Benchmark for RbCu2VS4 (Ama2)

### Band gap
| source | value | notes |
|---|---|---|
| GGA-PBEsol | 1.11 eV | calculated |
| HISS, on the r²SCAN structure | 2.49 eV | calculated |
| HSE06+D3 | 2.14 eV | calculated |
| DFT-LDA | 1.08 eV | calculated |
| r²SCAN with spin-orbit coupling, on the r²SCAN structure | 1.27 eV | calculated |
| revPBE+D3 | 1.12 eV | calculated |
| GW (G0W0@r²SCAN) | 2.02 eV | calculated |
| GGA-PBE | 1.11 eV | calculated |
| HSE06 hybrid DFT | 2.15 eV | calculated |
| PBE0 | 2.92 eV | calculated |
| r²SCAN+rVV10 | 1.26 eV | calculated |
| r²SCAN-L | 1.21 eV | calculated |
| B3LYP | 2.52 eV | calculated |
| r²SCAN+D4 | 1.28 eV | calculated |
| measured | 1.45 eV | optical measurement |

### Volume
| source | value | notes |
|---|---|---|
| PET-OMAD-S+D3(BJ) (machine-learned potential) | 20.21 Å³/atom | calculated |
| optPBE-vdW | 23.34 Å³/atom | calculated |
| MS2 | 22.86 Å³/atom | calculated |
| HSE06 hybrid DFT | 23.82 Å³/atom | calculated |
| optB88-vdW | 22.66 Å³/atom | calculated |
| r²SCAN+D4 | 22.39 Å³/atom | calculated |
| DFT-LDA | 20.7 Å³/atom | calculated |
| r²SCAN+rVV10+SOC | 22.14 Å³/atom | calculated |
| vdW-DF2 | 24.83 Å³/atom | calculated |
| rev-vdW-DF2 | 22.35 Å³/atom | calculated |
| GGA-PBE | 23.93 Å³/atom | calculated |
| PBE0 | 23.76 Å³/atom | calculated |
| GGA-PBEsol | 22.05 Å³/atom | calculated |
| revPBE | 25.58 Å³/atom | calculated |
| measured | 22.71 Å³/atom | 293 K, diffraction |